First-principles data

formula & symmetry & system & method & remark & result & measured \\
\hline
hexagonal HgP2(0001) surface & #194 & terminated by a half layer of Hg, with P beneath, from the bulk band edges & r2SCAN+rVV10 & - & surface electron affinity 4.64 eV & - \\
cubic LiScNiSi & #216 & - & r2SCAN shifted to the HSE06 gap & - & α_direct at λ = 589 nm 34 per μm; η_max of an ideal 0.5 μm thick solar cell (direct transitions only) 20.8 % & - \\
monoclinic BaAg(SeO3)2 & #15 & - & r2SCAN and HSE06 & - & frequency of the strongest IR mode 643 cm-1; integrated intensity of the strongest infrared absorption band 2560 km/mol; total intensity of the IR-active modes 5689 km/mol; highest longitudinal-optic (LO) polar mode frequency 847 cm-1 & - \\
trigonal In4Ga2N3As3 & #156 & +2.25% biaxial strain in the (0001) plane & r²SCAN & - & density of states N(E) averaged over approximately EF ± 0.4 eV 0.111 states/eV per atom; strain energy 9.005 meV per atom; avg. in-plane stress (+ = tension) 3.142 GPa & - \\
orthorhombic ZnInPO & #26 & - & BEEF-vdW & - & theoretical E_gap 0.00 eV & - \\
monoclinic CsTl2U3Se8 & #8 & - & r2SCAN+rVV10 & - & spin contribution to the total magnetic moment with SOC 4.71 μB per formula unit & - \\
tetragonal BaSr3Bi2O & #107 & at 300 K & r2SCAN+rVV10 & - & a-axis κph within one 100 nm crystallite 2.4 W/(m·K); phonon thermal conductivity in the b direction inside one 100 nm grain 2.4 W/(m·K); grain-interior phonon thermal conductivity parallel to c at 100 nm grain size 0.65 W/(m·K) & - \\
tetragonal RbTlI2 & #123 & - & r2SCAN shifted to the HSE06 gap + spin-orbit coupling & - & theoretical E_onset − Eg 0.53 eV; direct-transition absorption onset at α = 10 × 10⁴ cm⁻¹ 3.28 eV; α_direct at λ = 589 nm 0.00 per μm; η_max of an ideal 0.5 μm thick solar cell (direct transitions only) 9.9 % & - \\
rhombohedral K2LaNb6Cl18 & #148 & - & r²SCAN & - & magnetisation μ0M 0.017 T & - \\
Te37Sb34Ge29 glass & - & - & r2SCAN+rVV10 & a learned potential made the glass & material density 5.77 g/cm³ & - \\
trigonal Sn2PtS3Se3 & #156 & - & HSE06+D3(BJ) & - & theoretical E_gap 0.77 eV & - \\
alpha-SnO & #129 & - & r²SCAN & - & cell volume per atom 17.9 Å³ per atom & volume = 18.13 Å³/atom (296 K, diffraction) \\
monoclinic HfO2 & #14 & Sc incorporated on the Hf sublattice adjacent to Sn incorporated on the Hf sublattice & PBE0 & the host may rearrange around Sc_Hf(+1) & binding energy of the complex (Sc_{Hf}• + Sn_{Hf}• ⇌ (Sc_{Hf}–Sn_{Hf})••, positive = bound) -0.02 eV & - \\
monoclinic K2Na2AcO4 & #12 & - & HSE06 & - & theoretical E_gap 0.54 eV & - \\
cubic Hf3N4 & #220 & - & rVV10 & - & theoretical min. direct gap 1.07 eV & band gap = 1.8 eV (cubic (c-Hf3N4)) \\
orthorhombic K2NaVS4 & #31 & - & r2SCAN+rVV10 & - & convex hull distance ΔE_hull 62 meV per atom; cohesive energy 3.81 eV atom⁻¹; D_calc 2.06 g/cm³ & - \\